Calculated properties

hexagonal ScCuSi (P6_3/mmc, hexagonal) / r2SCAN / D_calc 4.77 g/cm3 / formation energy ΔEcp relative to the most competing phases 39 meV per atom / atomization energy per atom 4.85 eV per atom / electronic DOS g(EF) 0.38 per eV per atom; vs experiment: ScCuSi (TiNiSi type, Pnma): density 4.81 g/cm³ (X-ray density, X-ray diffraction)
rhombohedral KPaF6 (R-3, rhombohedral) / r2SCAN / formation energy from the elements -3.8 eV per atom
rhombohedral Rb2LiMoCl6 (R3, rhombohedral) / PBEsol+U (remark: without LO-TO splitting) / maximum zone-center phonon frequency (no LO-TO splitting) 375 cm^-1
Li3AsSe4 (I-42m) / r2SCAN / maximum thickness-mode coupling k_t² for longitudinal bulk acoustic waves 0.4 % / piezoelectric charge coefficient d33 along the direction of its maximum 4.1 pC/N / largest e33 over all crystal orientations 0.12 C/m2 / largest thin-film transverse piezoelectric coefficient e31,f 0.17 C/m2 / highest longitudinal piezoelectric g constant 59.8 mV m/N / max. harvester FoM e31,f²/ε 0.4 GPa
monoclinic As2Se3 (P2_1/c, monoclinic), two-dimensional (2D) nanosheet, 3L / PET-OMat-S+D3(BJ) (machine-learned potential) / cleaving energy 0.4 J/m²
B-doped diamond (C) grown at 1700 °C with a dopant concentration of 10^19.5 cm⁻³ / VASP (PBEsol with hybrid band edges) (remark: in holes, at the solubility limit) / log10 of the doping limit per cubic centimeter 17.76
orthorhombic Li4MnGaSb3 (Pmmn, orthorhombic) / r2SCAN+rVV10 / maximum local moment m_max 4.20 Bohr magnetons / μ0M 0.00 T / FM stabilisation energy against the most favourable competing order -319 meV per magnetic atom
trigonal ScLiS2 (P3m1, trigonal) / PBEsol / softest optical mode frequency at q = 0 (negative if unstable) 164.7 cm^-1
monoclinic Li2GeSiO5 (Cm, monoclinic) / r2SCAN+rVV10 / D_calc 2.61 g/cm3 / atomization energy per atom 5.28 eV per atom
monoclinic MnB2O4 (P2_1, monoclinic), u: 5.8, double counting: following, kelvin: 600 / PBEsol+DMFT at 600 K with U = 5.8 eV, paramagnetic / DMFT-calculated electronic gap of the paramagnet 5.7 eV / largest long-lived local moment along one axis in paramagnetic DMFT 4.9 Bohr magnetons / highest DMFT-calculated instantaneous local moment along the quantization axis 4.88 Bohr magnetons
trigonal Lu3Pu2B4 (P-3m1, trigonal) / PBE / net magnetization 0.0 μ_B/atom
triclinic HgZn2Cl6 (P1, triclinic) / r2SCAN+rVV10 / net magnetization 0.0 μ_B/atom
GaInN2 (P3m1) / PBEsol / theoretical direct band gap 0.312 eV; vs experiment: In0.5Ga0.5N (alloy, wurtzite, P63mc): band gap 1.75 eV (film, 295 K, optical absorption)
tetragonal YBiV2O8 (I-4, tetragonal) / r2SCAN, of the electrons alone, at long wavelengths / real part of the refractive index 2.355 / optical birefringence 0.153
trigonal MoSSe (P3m1, trigonal), two-dimensional (2D) nanosheet, 3L / rVV10 / cleaving energy 0.5 J/m²
Cs2TlVF6 (Fm-3m), bands: r2scan / r2SCAN / frontier d-band width W 0.08 eV / magnitude of the largest tight-binding hopping matrix element of the frontier d bands 0.008 eV / frontier d-level spread 0.00 eV